Computed values

According to DFT-PBEsol, K2CdSnS4 [I-42m] (at 6 GPa) has a low-frequency dielectric constant of 9.0.
At the r²SCAN and HSE06 level, La2MnO2Se2 [Cmc21] shows a low-frequency dielectric constant of 21.2.
At the DFT (LDA) level, YAG (YAG) shows a low-frequency dielectric constant of 11.1. When it is measured, the static permittivity is 10.6 (300 K, whispering-gallery modes).
According to r²SCAN and HSE06, Co1 La3 S7 Si1 [P6_3] has a low-frequency dielectric constant of 16.0.
According to DFT-r2SCAN, Al2 B3 N5 [I-4m2] (at 2 GPa) has a low-frequency dielectric constant of 9.1.
According to DFT-r2SCAN, cuprous aluminum tetrachloride [P-42c] has a low-frequency dielectric constant of 4.5.
According to DFT-r2SCAN, monoclinic Li2ZrO3 [C2/c] has a low-frequency dielectric constant of 31.4. Experiment gives it a static permittivity of 14.1 (powder, microwave dielectric measurement).
According to DFT-r2SCAN, IrPTe [P213] has a low-frequency dielectric constant of 20.6.
According to DFT-r2SCAN, indium oxide [Pnma] (remark: doubtful) has a low-frequency dielectric constant of 34.8.
According to r²SCAN and r²SCAN+rVV10, In1 Si1 Te3 [C2/m] has a low-frequency dielectric constant of 16.0.
According to r²SCAN and r²SCAN+rVV10, alpha-selenium dioxide has a low-frequency dielectric constant of 9.9.
At the r²SCAN+D3 level, barium magnesium fluoride [Cmc2_1] shows a low-frequency dielectric constant of 10.1. Experiment gives BaMgF4 (Cmc21) a static permittivity of 10 (film).
According to DFT-PBEsol, Al1 Ga1 In2 Se6 [P1] (at 8 GPa) (remark: doubtful) has a low-frequency dielectric constant of 13.6.
At the r²SCAN+U and HSE06 level, silver manganese phosphate [P-1] shows a low-frequency dielectric constant of 12.5.
At the DFT-PBEsol level, Bi1 Ca2 La1 O6 [R-3] shows a low-frequency dielectric constant of 16.4.
According to DFT-PBEsol, Ba3 F8 Ra1 [Pm-3m] has a low-frequency dielectric constant of 8.5.
According to DFT-r2SCAN, sodium octafluoroprotactinate(V) [I4/mmm] has a low-frequency dielectric constant of 6.1.
According to DFT-r2SCAN, As1 Au1 Si1 [C2] has a low-frequency dielectric constant of 20.9.
According to DFT-PBEsol, gallium nitride [R3m] (at 7.5 GPa) has a low-frequency dielectric constant of 9.9. Measurements on GaN (hexagonal, P63mc) at ambient pressure find a static permittivity of 9 (298 K).
According to DFT-r2SCAN, Sr5CaAl2O8F2 [Fmm2] has a low-frequency dielectric constant of 16.5.
According to r²SCAN and HSE06, Gd2Mo3O12 [C2/c] has a low-frequency dielectric constant of 12.0. Measurements on Gd2Mo3O12 (Pba2) find a static permittivity of 10 (298 K, constant stress (free)).
According to B3LYP, indium(I) iodide [Cmcm] (remark: it relaxed far from the starting structure) has a low-frequency dielectric constant of 22.0. As measured, it has a static permittivity of 26 (orthorhombic, 298 K).
At the DFT-r2SCAN level, In2 O6 Sn1 Zn1 [R3] (+2.4% uniaxial strain along [0001]) shows a low-frequency dielectric constant of 13.9.
According to DFT-r2SCAN, Al3 As2 Ga1 P2 [Amm2] (-1.6% uniaxial strain along [100]) has a low-frequency dielectric constant of 10.4.
According to DFT-PBEsol, AlVO4 [C2/m] has a low-frequency dielectric constant of 21.8.
At the DFT-r2SCAN level, Li1 Mg1 O2 Rb1 [C2/m] shows a low-frequency dielectric constant of 9.2.
According to HSEsol, CaNb2O6 [Pbcn] has a low-frequency dielectric constant of 18.2. When it is measured, the static permittivity is 22.8 (298 K, component 11, at 5-500 kHz).
At the DFT-r2SCAN level, C1 F2 Ho2 [P-3m1] shows a low-frequency dielectric constant of 26.1.
According to DFT-PBEsol, Cs1 H2 O8 P2 Sc1 [P2_1/c] (+3% uniaxial strain along [100]) has a low-frequency dielectric constant of 9.0.
At the DFT-PBEsol level, ordered Hf0.5Zr0.5O2 [P-4m2] (at 5 GPa) shows a low-frequency dielectric constant of 39.6. When Hf0.5Zr0.5O2 (alloy, mixed orthorhombic/tetragonal) is measured, the static permittivity is 61 (298 K, 10 nm ALD film, oxygen-deficient (0.1 s ozone dose), 1 kHz, zero bias, small-signal capacitance).
According to DFT-r2SCAN, rhombohedral BiAlO3 has a low-frequency dielectric constant of 47.3. Experiment gives it a static permittivity of 94.2 (rhombohedral, ceramic, 298 K).
At the DFT-PBEsol level, Al2 As1 Cu1 Se2 [I-4m2] (remark: doubtful) shows a low-frequency dielectric constant of 10.8.